{"compound": "hexagonal NiSb(101̄0) on hexagonal BeO(101̄0)", "method": "r²SCAN+rVV10", "shortest distance across [Å]": 2.79, "interface dipole [eV]": 0.08}
{"compound": "trigonal SbI₃", "measured": "electronic permittivity = 4.4 (along c), refractive index = 2.78 (at 589 nm, 298 K), size of the birefringence = 0.46 (single crystal, at 700 nm, 295 K, uniaxial negative)", "method": "r²SCAN and r²SCAN+rVV10", "electronic permittivity": 6.79, "ionic permittivity": 9.94, "refractive index": 2.61, "birefringence": 0.359, "reflectance below the gap": 0.198, "electronic polarisability [Å³ per formula unit]": 25.9}
{"compound": "Ir₄CaSi₂", "space_group": "P4₂/mnm, tetragonal", "method": "r2SCAN", "interband ε2 (3 eV)": 20, "interband ε2 (5 eV)": 6.7}
{"compound": "TcPu₂H₆", "space_group": "Fm3̄m, cubic", "method": "r2SCAN", "nearest neighbours (Tc–H) [Å]": 1.79, "nearest neighbours (Pu–H) [Å]": 2.58}
{"compound": "YPO4", "space_group": "P21/c", "measured": "YPO4 (I41/amd): refractive index = 1.72; YPO4 (xenotime, I41/amd): size of the birefringence = 0.095 (at 589 nm)", "method": "r²SCAN shifted to the HSE06 gap", "refractive index at long wavelengths": 1.77, "electronic permittivity": 3.13, "refractive index at 589 nm": 1.79, "birefringence at long wavelengths": 0.045, "birefringence at 589 nm": 0.048, "Abbe number": 70}
{"compound": "TbNi4Si", "space_group": "Cmmm", "method": "r2SCAN", "electron phonon coupling lambda": 0.27, "three lowest branches share of lambda [%]": 19, "superconducting temperature without 4f moments [K]": 0.00, "superconducting temperature anisotropic without 4f moments [K]": 0.00, "Sommerfeld coefficient with phonon enhancement [mJ/(K² mol of formula units)]": 11, "states of both spins at Fermi level [per eV per atom]": 0.58}
{"compound": "BaZnSb2", "space_group": "Pnma", "method": "r²SCAN+rVV10", "wavelength (dip in reflectance) [nm]": 560, "reflectance (dip in reflectance) [%]": 38}
{"compound": "RhYAs", "space_group": "P6̄2m, hexagonal", "method": "r2SCAN", "reflectance (450 nm) [%]": 41, "reflectance (550 nm) [%]": 43, "reflectance (633 nm) [%]": 44, "reflectance (650 nm) [%]": 45}
{"compound": "NbWSiC3", "space_group": "P3m1", "method": "rev-vdW-DF2", "remark": "without LO-TO splitting", "highest zone-center phonon frequency [cm-1]": 733}
{"compound": "Ba₄TeSe₃", "space_group": "Pmmm, orthorhombic", "method": "r²SCAN+rVV10", "rms displacement at 298 K (Se, a) [Å]": 0.110, "rms displacement at 298 K (Se, b) [Å]": 0.115, "rms displacement at 298 K (Se, c) [Å]": 0.111}
{"compound": "Ir₂GaBiS₆", "space_group": "P2₁/m, monoclinic", "system": "Si substitutional on Ga", "method": "DD-RSH-CAM", "transition level above valence band (+1/0) [eV]": 1.71, "transition level below conduction band (+1/0) [eV]": 0.05}
{"compound": "AlInSeS", "space_group": "Pnma, orthorhombic", "method": "r²SCAN+rVV10", "mean distance from Se to its nearest neighbour [Å]": 2.291}
{"compound": "InCo₂Nb₂Sb", "space_group": "I4̄2d, tetragonal", "system": "hole carriers", "method": "r²SCAN + SOC", "remark": "The undoped crystal's own electrons and holes change the coefficient by 10 μV/K or more up to 10¹⁹ per cm³ at 900 K, and the second set's often at heavier doping and lower temperature too. Those values hang on the gap, and on giving electrons and holes the same relaxation time. HSE06 gives these bands a gap of 0.89 eV", "highest power factor over relaxation time (with a coefficient of at least 100 microvolt per K, 300 K) [×10¹⁰ W/(m K² s)]": 5.7}
{"compound": "ScY₃O₆", "space_group": "R3̄, rhombohedral", "system": "Mg substitutional on Y", "method": "HSE06", "remark": "further charges may be stable", "transition level above valence band (+1/-1) [eV]": 1.14, "transition level below conduction band (+1/-1) [eV]": 5.04}
{"compound": "ScB₃N₄", "space_group": "P4̄3m, cubic", "system": "P4̄2m ordering", "method": "r2SCAN", "onset of strong absorption (10 per μm) [eV]": 4.090, "reflectance at 589 nm [%]": 18.70, "refractive index at 589 nm": 2.524, "extinction coefficient at 589 nm": 0.000, "refractive index at 193 nm": 2.362}
{"compound": "Ra3Cm2MoO9", "space_group": "P-3m1", "method": "r2SCAN", "calculated band gap with spin-orbit coupling [eV]": 0.86}
{"compound": "Sn₂Pd₄ScY", "space_group": "R3̄m, rhombohedral", "method": "r2SCAN", "nearest neighbours (Sc–Pd) [Å]": 2.69, "nearest neighbours (Pd–Sn) [Å]": 2.79, "nearest neighbours (Y–Pd) [Å]": 2.96}
{"compound": "TiF2", "space_group": "P42/mnm", "method": "r2SCAN", "bulk modulus [GPa]": 99}
{"compound": "CuYBaTe₂Se", "space_group": "Cmcm, orthorhombic", "system": "Ba vacancy defect", "method": "r²SCAN+rVV10 with HSE06 band edges", "transition level above valence band (0/-1) [eV]": 0.03, "transition level below conduction band (0/-1) [eV]": 1.24, "transition level above valence band (-1/-2) [eV]": 0.12, "transition level below conduction band (-1/-2) [eV]": 1.15}
{"compound": "Hf2Zr2S5Te3", "space_group": "Pm", "system": "sheet, 1 layer", "method": "r²SCAN+D3(BJ)", "remark": "doubtful: the gap is so narrow that the bands may be crossed or inverted", "calculated band gap [eV]": 0.02}
{"compound": "AuAsTe", "space_group": "Pca2₁, orthorhombic", "method": "r²SCAN+rVV10", "elastic constant (C11) [GPa]": 30.0, "elastic constant (C12) [GPa]": 20.8, "elastic constant (C13) [GPa]": 30.6, "elastic constant (C22) [GPa]": 149, "elastic constant (C23) [GPa]": 24.6, "elastic constant (C33) [GPa]": 121}
{"compound": "SbAsSe₃", "space_group": "Pnma, orthorhombic", "system": "Ge substitutional on As, defect formation energy minimized over growth conditions", "method": "r²SCAN+rVV10 with HSE06 band edges", "formation energy with Fermi level at valence band top (charge -1) [eV]": 0.91}
{"compound": "MgCa", "space_group": "Pm3̄m, cubic", "system": "same cell size and shape as CaZn", "method": "r2SCAN", "electron-phonon coupling constant λ": 0.261, "electrons' mean free path at 300 K [nm]": 11.60}
{"compound": "CoS₂", "space_group": "C2/m, monoclinic", "method": "r2SCAN", "nearest neighbours (Co–S) [Å]": 2.21, "nearest neighbours (S–S) [Å]": 2.21}
{"compound": "H as an interstitial at the interface of Pt(110) on β-Ga2O3(100)", "system": "0.94×10¹⁴ per cm²", "method": "r2SCAN", "remark": "the contact is strongly strained; an idealized interface; this method failed its lab check on Si and Ge", "segregation energy (from the interior of β-Ga2O3) [eV]": -1.10, "segregation energy (from the interior of Pt) [eV]": -0.96}
{"compound": "C", "space_group": "Fd-3m", "system": "interstitial Al", "method": "r²SCAN with HSE06 band edges", "transition level above valence band (+3/+2) [eV]": 0.67, "transition level below conduction band (+3/+2) [eV]": 4.63, "transition level above valence band (+2/+1) [eV]": 1.63, "transition level below conduction band (+2/+1) [eV]": 3.68}
{"compound": "Ni₂B", "space_group": "I4/mcm, tetragonal", "system": "F in an interstitial position", "method": "r2SCAN", "binding energy of one added F atom [eV]": -2.78, "volume that one added F atom takes up [Å³]": 15.3, "change of the cell's net moment with one F atom added [μB]": 0.00}
{"compound": "Rh₂CoFe₅", "space_group": "I4/mmm, tetragonal", "system": "biaxial ε∥ = -1.5%, (001) plane", "method": "r2SCAN", "volume [Å³/atom]": 12.4}
{"compound": "Pm-3m TiTc(110) on Fm-3m K2SiF6(110)", "method": "r²SCAN+rVV10 with HSE06 band edges", "remark": "this method failed a lab check: a barrier's change between two metals on one substrate", "electron barrier [eV]": 2.86, "hole barrier [eV]": 7.35}
{"compound": "Zn₂Ni₅Ce₂", "space_group": "R3̄m, rhombohedral", "method": "r2SCAN", "absorption of a small sphere in water (400 to 700 nm) [μm²/μm³]": 14, "absorption of a small sphere in water (700 to 1350 nm) [μm²/μm³]": 3.7}
{"compound": "Ca3Pd2In2", "space_group": "Pbcm", "method": "r2SCAN", "resistivity times mean free path along worst axis [×10⁻¹⁶ Ω m²]": 55.1}
{"compound": "Ba2CaCrN4", "space_group": "Pmmn", "method": "r2SCAN", "remark": "elastically unstable", "elastic constant (C44) [GPa]": -44.7, "elastic constant (C55) [GPa]": 16.9, "elastic constant (C66) [GPa]": 49.1}